Calculated properties

| Formula | Symmetry | Case | expt. | Method | Computed band-gap energy [eV] |
|---|---|---|---|---|---|
| HSiBO3 | R3 | - | - | r2SCAN | 7.41 |
| CO2 | Ima2 | - | - | PBE | 7.13 |
| Pb2CoZnS4 | P4/mmm | at a pressure of 2 GPa | - | PBEsol | 0.00 |
| PbSbO2Cl | Cmcm | - | - | HSE06 | 2.84 |
| TiAl2Ru3 | P4/mmm | - | - | LDA | 0.00 |
| Cs2Ta2Se3S3 | P3m1 | 2:2 superlattice | - | PBE0 | 1.56 |
| L12 La3In | Pm-3m | - | band gap = 0 eV (a metal, no gap) | r2SCAN | 0.00 |
| La2RhGe3 | P-6m2 | - | - | r2SCAN | 0.00 |
| GaSeCl | P63mc | - | - | HSE06+D3 | 3.40 |
| Ba2BiNbO6 | R-3 | - | Ba2BiNbO6 (double perovskite, R-3): band gap = 2.8 eV (film, 300 K, UV-vis-NIR absorption) | HSE06 | 3.11 |
| dolomite-type SrMg(CO3)2 | - | - | - | DD-r²SCANH with spin-orbit coupling | 9.71 |
| Bi3O4F | P2/c | - | - | DD-r²SCANH with spin-orbit coupling | 3.96 |
| CaGe2 | I4/mmm | - | - | rSCAN | 0.00 |
| Ca2BeN2 | I4/mmm | - | - | HSE06 | 2.00 |
| TaTiNb2C2 | P3m1 | 1:1 superlattice | - | vdW-DF-cx | 0.00 |
| Cs2CaHfO4 | I-4 | - | - | r2SCAN | 4.03 |